First-principles data

[r2SCAN+rVV10] K3As7 (space group #1): formation enthalpy = -0.4 eV/atom
[PBE] Cs3YF6 (space group Fm-3m): formation enthalpy = -3.3 eV/atom
[r2SCAN] RbCaH3 (space group Pm-3m): formation enthalpy = -0.5 eV/atom
[r2SCAN] CaBe2Ge2-type Pd2SrSb2: formation enthalpy = -0.8 eV/atom
[r2SCAN] Al2IrMg (space group #136): formation enthalpy = -0.6 eV/atom
[LDA] Zn2HgS3 (space group #156): formation enthalpy = -0.6 eV/atom
[r2SCAN] PdCu4 (space group P42/m): formation enthalpy = -0.1 eV/atom
[r2SCAN] TlBSe3 (space group #9): formation enthalpy = -0.3 eV/atom
[PBE] hexagonal CdTe: formation enthalpy = -0.5 eV/atom [expt.: CdTe (F-43m): formation enthalpy -99.6 kJ/mol (298 K)]
[r2SCAN] NbKO3 (space group #46): formation enthalpy = -2.7 eV/atom [expt.: NbKO3 (orthorhombic perovskite, Amm2): formation enthalpy -1336 kJ/mol (powder, 298 K, oxide melt solution calorimetry with thermochemical cycle)]
[r2SCAN] CsSi2P3 (space group #115): formation enthalpy = -0.3 eV/atom
[r2SCAN] RbAuTe2 (space group P4/mbm): formation enthalpy = -0.6 eV/atom
[PBEsol] Zn2MgS2Te (space group #156): formation enthalpy = -0.8 eV/atom
[r2SCAN] MgNb2W2O12 (space group R3): formation enthalpy = -2.6 eV/atom
[r2SCAN+rVV10] AlGaTe5 (space group #82): formation enthalpy = -0.3 eV/atom
[PBE] MgZnAl4O8 (space group F-43m) (remark: doubtful: it includes the strain energy of another functional's geometry): formation enthalpy = -2.7 eV/atom
[MACE-MPA-0 (machine-learned potential)] GaBAsSb (space group #160): formation enthalpy = 0.1 eV/atom
[HSE06+D3] PdPtBr4 (space group P41): formation enthalpy = -0.4 eV/atom
[r2SCAN+rVV10] Pb2TeSe (space group R-3m): formation enthalpy = -0.6 eV/atom
[r2SCAN+rVV10] ScMn3O5H (space group #164): formation enthalpy = -2.3 eV/atom
[r2SCAN] MoTiHf (space group #156): formation enthalpy = 0.0 eV/atom
[r2SCAN] Ru2LaP2 (space group #139) (remark: doubtful: it includes the strain energy of another functional's geometry): formation enthalpy = -1.1 eV/atom
[PBE] Cu2MgLa (space group #194): formation enthalpy = -0.2 eV/atom
[r2SCAN] FeIr8 (space group I4/mmm): formation enthalpy = 0.0 eV/atom
[HSE06] TlNaO (space group #166): formation enthalpy = -0.9 eV/atom
[LDA] VTiSi2 (space group #123): formation enthalpy = -0.3 eV/atom
[r2SCAN] ScCuBaS3 (space group #63): formation enthalpy = -1.9 eV/atom
[PBEsol] SrBa3F8 (space group #221): formation enthalpy = -3.9 eV/atom
[r2SCAN] NaBO2 (space group #167): formation enthalpy = -2.4 eV/atom [expt.: formation enthalpy -977 kJ/mol (298 K)]
[r2SCAN] ReHfN (space group #129): formation enthalpy = -1.3 eV/atom
[PBE] SnMnCa (space group #129): formation enthalpy = -0.3 eV/atom
[PBE] ZnNi2Sm (space group #166): formation enthalpy = -0.4 eV/atom